Simulation summary

Formula; Space group; System; observed; Functional; Volume [Å³ per atom]
DyFe2O6; P-31m; -; -; CHGNet 0.3.0 (machine-learned potential); 12
Pd₇GeSb₂; I4/mmm, #139; -; -; DFT (r2SCAN); 17
InGdBa₂Te₅; Cmc2₁, #36; -; volume 35.32 Å³/atom (153 K, diffraction); LAK; 39
In₂NiCaO₅; Cmcm, #63; -; -; r2SCAN+U; 12
AlB₃N₄; P4̄m2, #115; +1.5% uniaxial strain along [110]; -; vdW-DF3-opt1; 7
MgGe₀.₁₂₅Ti₀.₈₇₅O₃; R3̄, #148; random substitutional alloy; -; DFT (r2SCAN); 10
ordered Cd₀.₅Hg₀.₅Se₀.₅Te₀.₅; R3m, #160; +2% biaxial strain in the (0001) plane; -; DFT (r2SCAN); 33
AcLiPH; P4/nmm, #129; -; -; hybrid DFT (HSE06); 18